Crystal  Symmetry  Case  lab value  Theory  Remark  Result
In2GeSiO7  Cm  +1% equibiaxial strain in (001)  -  HSE06@PBE  -  theoretical band gap 4.22 eV
face-centered cubic ruthenium metal  -  -  Ru (hcp, P63/mmc): bulk modulus = 320.8 GPa  DFT-PBEsol  -  bulk modulus 343 GPa
CaMn2Bi2  P-3m1  -  -  r²SCAN+rVV10  -  volume 27.7 Å³/atom
RaGa2  P6/mmm  -  -  DFT-r2SCAN  -  density 6.62 g/cm³; energy above competing phases -47 meV/atom; cohesive energy 2.84 eV/atom; states at Fermi level 0.61 per eV per atom
Cs2Ca3Ge8  R-3  -  -  DFT-r2SCAN  -  volume 35.6 Å³/atom
CuAu-ordered copper indium telluride  P-4m2  external pressure of 2 GPa  CuInTe2 (chalcopyrite, I-42d) at ambient pressure: density = 6.1 g/cm³  DFT-PBEsol  -  lattice constant a 4.331 Å; lattice constant c 6.098 Å; density 6.294 g/cm³; mean distance to the nearest neighbour 2.591 Å; mean distance from the Te site to its 4 nearest neighbours 2.654 Å
chalcopyrite CdGeP2  I-42d  -  band gap = 1.8 eV  DFT-HSE06  -  theoretical band gap 1.75 eV
RbYZnTe3  Cmcm  -  -  r²SCAN+rVV10  -  volume 33.8 Å³/atom
CaFe2Br6  Pnnm  -  -  r²SCAN+U+rVV10  -  formation energy -1.27 eV/atom
Y2Ni2Al  Immm  -  -  DFT-r2SCAN  -  formation energy -0.52 eV/atom
Rb2BaPt2Te4  Immm  -  -  DFT-HSE06  -  theoretical band gap 0.72 eV
Ti2AuN  P6_3/mmc  -  -  r²SCAN+rVV10, for the best-conducting or the mean polarisation  -  energy of the lowest plasmon for the best-conducting or the mean polarisation 13.04 eV
PtIn2  Fm-3m  -  -  DFT-PBEsol  -  formation energy -0.49 eV/atom
CaCd2Br6  P-31m  -  -  r²SCAN+rVV10  -  density 4.59 g/cm³; energy above competing phases 10 meV/atom; cohesive energy 2.98 eV/atom
NaGaSeS  Fmmm  -  -  r²SCAN+rVV10  -  static dielectric constant 12.5
zincblende boron phosphide  F-43m  +3.38% shear deformation between [110] and [001]  unstrained BP (zincblende, F-43m): electron mass = 0.67 m_e (300 K)  optB88-vdW  -  electron effective mass 0.34 m_e
Sc2Zr3O9  P-1  -  -  DFT-r2SCAN  -  electronic permittivity 4.79; lowest optical vibration at Γ -54 cm⁻¹; highest vibration at Γ, with the longitudinal shift 760 cm⁻¹
CuIrO4  Cmmm  -  -  DFT-r2SCAN  -  magnetic moment 0.00 μB/atom
AlB2-type yttrium diboride  -  -  a = 3.304, c = 3.846 Å (diffraction), density = 5.07 g/cm³ (AlB2 type, calculated from lattice constants, X-ray density)  DFT-PBEsol  -  lattice constant a 3.274 Å; lattice constant c 3.821 Å; density 5.174 g/cm³; mean distance to the nearest neighbour 2.156 Å; mean distance from Y to its 12 nearest neighbours 2.688 Å
cubic potassium tantalum oxide  -  -2.4% equibiaxial strain in (001)  unstrained KTaO3 (Pm-3m): volume = 12.69 Å³/atom (298 K, diffraction)  CHGNet 0.3.0 (machine-learned potential)  -  volume 12.6 Å³/atom
Cs6Pd2Pt  P-3m1  -  -  DFT-PBE  -  magnetic moment 0.00 μB/atom
YCuSe2  P3m1  -  -  DFT-r2SCAN  -  theoretical least direct gap 1.78 eV
B2 RhY  Pm-3m  -  volume = 19.77 Å³/atom (diffraction)  r²SCAN+SOC  -  volume 20.0 Å³/atom
rocksalt cadmium(II) oxide  -  external pressure of 6 GPa  CdO (rocksalt, Fm-3m) at ambient pressure: highest zone-centre phonon = 262 cm⁻¹ (infrared measurements)  DFT-PBEsol  without LO-TO splitting  highest zone-center phonon 291 cm-1